Simulation summary

| Crystal | Symmetry | Case | Theory | Calculated VBM–CBM gap [eV] | expt. |
|---|---|---|---|---|---|
| tetragonal ordered GaAs0.8Sb0.2 | I-4m2, No. 119 | cell parameters taken from Al5As4Sb | HSE06 | 0.91 | - |
| monoclinic AuAsS | P21/m, No. 11 | - | HSE06 | 0.45 | - |
| tetragonal CaAl4 | I4/mmm, No. 139 | - | PBEsol+D3 | 0.00 | - |
| hexagonal ordered LaNiSb0.5As0.5 | P-6m2, No. 187 | - | r2SCAN | 0.00 | - |
| tetragonal CaSn2S3 | I4/mmm, No. 139 | - | HSE06 | 0.54 | - |
| VO(AsO4) | Pnma | - | HSE06 | 3.58 | - |
| orthorhombic KLaSi(CN2)4 | P21212, No. 18 | - | r2SCAN | 4.29 | - |
| orthorhombic TiVPt14 | Imm2, No. 44 | - | r2SCAN | 0.00 | - |
| orthorhombic Mn5CoIn6 | Immm, No. 71 | - | HSE06 | 0.00 | - |
| tetragonal ordered Mg0.25Cd0.75Te | P-4m2, No. 115 | - | PBEsol+U | 1.02 | - |
| Mg2V2O7 | C2/m | -0.5% biaxial strain in the (100) plane | EV93 | 2.70 | - |
| tetragonal CaTi4O9 | P4/n, No. 85 | - | HSE06 | 4.36 | - |
| orthorhombic HfO3 | Cmcm, No. 63 | (010) biaxial strain, ε = +1% | HSE06+D3(BJ) | 5.23 | - |
| tetragonal Cs3TiOF5 | I4mm, No. 107 | - | HSE06 | 6.16 | - |
| monoclinic Pb5CdSn2Se8 | Cm, No. 8 | - | r2SCAN | 0.64 | - |
| tetragonal ReGa3 | P42/mnm, No. 136 | - | r2SCAN | 0.00 | - |
| monoclinic Y4TiO4Se4 | C2/m, No. 12 | - | HSE06 | 1.19 | band gap = 0.32 eV (polycrystal, transport gap) |
| tetragonal thallium gallium telluride | I4/mcm, No. 140 | - | HSEsol | 0.76 | band gap = 0.84 eV (thermal gap from electrical transport) |
| 2H-silver aluminate | - | - | PBEsol+D3(BJ) | 1.59 | AgAlO2 (β, cristobalite type): band gap = 2.95 eV |
| orthorhombic lanthanum tungsten nitride | Amm2, No. 38 | - | HSE06 | 0.00 | LaWN3 (R3c): band gap = 1.2 eV (powder) |
| hexagonal antimony trioxide | P63mc, No. 186 | at a pressure of 12 GPa | mBEEF | 0.92 | Sb2O3 (senarmontite, Fd-3m) at ambient pressure: band gap = 4.2 eV |
| VSeI | I-4m2 | - | HSE06 | 1.48 | - |
| Ag2GeS3 | Cmc21 | - | r²SCAN0 | 2.73 | band gap = 1.98 eV (optical absorption edge) |
| monoclinic Al4SiO8 | C2/m, No. 12 | - | HSE06 | 6.63 | Al4SiO8 (mullite, Pbam): band gap = 7.7 eV (single crystal, 2:1-mullite) |
| Sc2AsP | P63/mmc | - | HSE06 | 0.00 | - |
| Cr2Mn3Al | P4/mmm | at 10 GPa | HSE06 | 0.00 | - |
| tetragonal NdPd2Sn2 | I4/mmm, No. 139 | - | HSEsol | 0.00 | - |
| tetragonal ordered InBr0.5Cl0.5 | P4/mmm, No. 123 | superlattice with a 1 + 1 repeat | HISS | 1.93 | - |
| orthorhombic copper(II) fluoride | Cmmm, No. 65 | - | HSE06 | 4.54 | - |
| WMn2Si | Fm-3m | - | r²SCAN+SOC | 0.00 | - |
| rhombohedral CaBi2Se4 | R-3m, No. 166 | - | HSE06 | 1.31 | - |
| monoclinic SrPoO3 | P21/c, No. 14 | - | r2SCAN | 3.87 | - |